Calculated properties

Q: What does DFT (LDA) give for ZrTaTi2 in Fm-3m?
A: The ΔH_f is 0.09 eV/atom.

Task: estimate the r2SCAN + spin-orbit coupling result for orthorhombic antiperovskite Ca3AsN.
Answer: intrinsic carrier conc. (T = 600 K) 2.6e+14 cm⁻³ and intrinsic carrier conc. (T = 900 K) 3.1e+16 cm⁻³

Q: What does DFT (r2SCAN) give for WBe22 in Fd-3m?
A: The incompressibility is 137 GPa.

Task: estimate the PET-OMat-S+D3(BJ) (machine-learned potential) result for oxygen in Cmcm.
Answer: volume per atom 13.1 Å³/atom

Q: What does r2SCAN+rVV10 give for C6H14ClEuN10O7 in P-1?
A: The ΔH_f is -0.62 eV/atom.

Q: What does DFT (r2SCAN) give for RbGd2CuSe4 in Cmcm?
A: The total magnetic moment per atom is 0.00 Bohr magnetons per atom.

Task: estimate the hybrid DFT (HSE06) result for F replacing O in celestine (strontium sulfate) (site 4c at 0.2 0.25 0.54).
Answer: transition level (+1/−1) above E_v 3.56 eV and transition level (+1/−1) below E_c 4.53 eV

Task: estimate the SevenNet-0 (machine-learned potential) result for Mn replacing Fe in Sr2FeGa3 in P6_3/mmc (1 in 6) (remark: not the ground state).
Answer: ΔE_sub -0.12 eV

Task: estimate the DFT (r2SCAN) result for HfIr3B4 in P6_3/m.
Answer: plasma frequency 3.07 eV, rms electron group velocity at E_F 3.68 ×10⁵ m/s, product of electrical resistivity ρ and carrier mean free path λ 20.0 ×10⁻¹⁶ Ω m², lowest free-carrier plasma energy 2.43 eV, largest principal plasma frequency 4.05 eV and ρλ product along the best axis 12.0 ×10⁻¹⁶ Ω m²

Q: What does Buckingham (force field) give for TiO2 in Pna21?
A: The volume per atom is 25.5 Å³/atom.
As measured, TiO2 (P42/mnm) has a volume of 10.41 Å³/atom (diffraction).

Q: What does DFT (r2SCAN) give for Ta3Nb2W in Imma?
A: The rigidity modulus is 59.1 GPa, the Young's modulus (Y) is 162 GPa, the Poisson coefficient is 0.37, the density is 14.3 g/cm^3, the bulk modulus B is 208 GPa and the universal elastic anisotropy index is 0.08.

Task: estimate the r2SCAN+rVV10 result for LaIn3Se6 in P2_1/m.
Answer: bulk/shear modulus ratio 2.68, longitudinal speed of sound 3.80 km/s, v_t 1.90 km/s, mean acoustic wave velocity 2.13 km/s, T_Debye 215 K and lower limit of lattice thermal conductivity 0.49 W/(m·K)